Mn6Ga2C (space group P4/mmm) / r²SCAN / real permittivity ε′ at 633 nm: 4.6 / imaginary relative permittivity (2nk) at 633 nm: 18
Cs2CdSn3Se8 (space group P212121), H interstitial, in the growth that favours it most / r2SCAN+rVV10 with HSE06 band edges / formation energy in the +1 charge state with the Fermi level at the valence band maximum: 0.06 eV / formation energy in the -1 charge state with the Fermi level at the valence band maximum: 3.57 eV
TlTeS (space group P1), +0.75% biaxial strain in the (001) plane / MACE-MPA-0 (machine-learned potential) / volume: 33.5 Å3/atom
BaLaAgSe3 (space group Cmcm), free holes / HSE06+SOC / S at carrier concentration 1e+18 cm⁻³ and T = 600 K: 595 uV/K / S at carrier concentration 1e+19 cm⁻³ and T = 600 K: 398 uV/K / S at carrier concentration 1e+20 cm⁻³ and T = 600 K: 212 uV/K / S at carrier concentration 1e+21 cm⁻³ and T = 600 K: 77 uV/K
Mg6PdPt (space group R-3m) / r²SCAN / spectral width of the indefinite-permittivity range: 0.00 eV / mean imaginary part of the interband dielectric function from 800 to 2500 nm: 19
Ti2CO (space group I41/amd) / HSE06 / lowest ω_opt(Γ) (< 0 if imaginary): 237.2 1/cm
Al2Si7C7N2 (space group Pmn21) / Boltzmann equation in r2SCAN / mean fractional phonon linewidth at T = 300 K from r²SCAN Boltzmann transport calculations: 0.15 % / mean κ_lat at T = 300 K obtained by solving the phonon Boltzmann equation with r2SCAN force constants: 268.99 W m⁻¹ K⁻¹ / direction-averaged κL (r2SCAN, 300 K, 20 nm grains): 29.71 W m⁻¹ K⁻¹
HfZnSi2 (space group Pmma) / r²SCAN / mass per unit volume: 7.95 g/cm³ / energy above the lowest-energy combination of other phases: 31 meV atom⁻¹ / E_coh: 4.69 eV/atom / density of states at the Fermi level: 0.22 per eV per atom
VFeAu (space group I4mm) / r²SCAN / incompressibility: 147 GPa
Mg5CdS6 (space group C2/m), at 600 K / r²SCAN / frequency below which phonons contribute 50% of κL: 57 1/cm / frequency below which phonons contribute 90% of κL: 235 1/cm
manaksite (KNaMnSi4O10) / HSE06 / computed smallest direct band-gap energy Eg,dir: 4.18 eV
BaSrSn2Bi (space group Imm2) / r2SCAN+rVV10 / nearest-neighbour Sn–Bi distance: 2.90 angstrom / NN Sn–Sn separation: 2.90 angstrom / nearest-neighbour Sr–Bi distance: 3.38 angstrom / nearest-neighbour Ba–Bi distance: 3.70 angstrom
Ca2SbAs2 (space group P4/mbm) / r2SCAN+rVV10 / EFG Vzz (Ca): 2.35 ×10²¹ V/m² / EFG asymmetry (Ca): 0.56 / magnitude of CQ(Ca): 2.32 MHz / highest pure quadrupole resonance frequency of calcium: 0.480 MHz / EFG Vzz (Sb): -28.0 ×10²¹ V/m² / EFG asymmetry (Sb): 0.00
Cs2PtBr4Cl2 (space group I4/mmm) / r2SCAN+rVV10 / VB1–VB2 splitting: 0.31 eV
LiMnHP2O7 (space group P-1) / r2SCAN+U / antiferromagnetic ordering temperature: 5.3 K / mean-field ordering temperature: 9.1 K / paramagnetic Curie–Weiss temperature: -7.6 K / magnon bandwidth: 1.0 meV / maximum magnon velocity: 0.56 km/s / spin-wave velocity along the slowest direction: 0.18 km/s
Tl2SCl4Br2 (space group I4/mmm) / HSE03 / computed E_gap: 2.34 eV
AlVMoO6 (space group P42nm) / r2SCAN+U / EFG Vzz (Al): -1.13 ×10²¹ V/m² / EFG asymmetry (Al): 0.62 / magnitude of CQ(Al): 4.01 MHz / highest pure quadrupole resonance frequency of aluminum: 1.13 MHz / EFG Vzz (V): 5.37 ×10²¹ V/m² / EFG asymmetry (V): 0.03
SrLa2MgCo (space group P4/mmm) / r²SCAN / number of 5d electrons per lanthanum atom in filled states: 2.6 / La 5d-band center vs. EF (occupied states): -1.51 eV / number of 4f electrons per lanthanum atom in filled states: 0.2 / La 4f-band center vs. EF (occupied states): -1.23 eV / number of 3d electrons per cobalt atom in filled states: 8.0 / Co 3d-band center vs. EF (occupied states): -1.73 eV
LaZnGa (10-10) (space group P63/mmc), outermost layer half a layer of La, subsurface ZnGa / r²SCAN / direction-averaged surface stress (tensile positive): 0.4 N/m
413 MAX phase AlTi4N3(0001) on an orthorhombic CaNb2O4(010) substrate / r2SCAN+rVV10 (remark: this method failed a lab check: work of separation) / interfacial work of separation: 1.16 J m⁻²
TlInS2 (space group R-3m) / HSE06 / computed smallest direct band-gap energy Eg,dir: 1.87 eV / computed fundamental gap including spin–orbit effects: 1.21 eV / computed smallest direct gap including spin–orbit coupling (SOC): 1.80 eV; vs observed: TlInS2 (C2/c): band gap 2.2 eV (indirect); TlInS2 (layered, C2/c): smallest direct gap 2.58 eV (10 K, absorption and reflection spectroscopy)
LaHfSbO6 (0001) (space group P312) / r²SCAN / surface energy σ: 1.11 J m⁻²
SrTaO2N (space group Ima2) / r²SCAN / VB1–VB2 splitting: 0.79 eV
MnRh5Ga4 (space group P4/mmm) / r²SCAN / electronic density of states at the Fermi level N(EF): 0.19 per eV per atom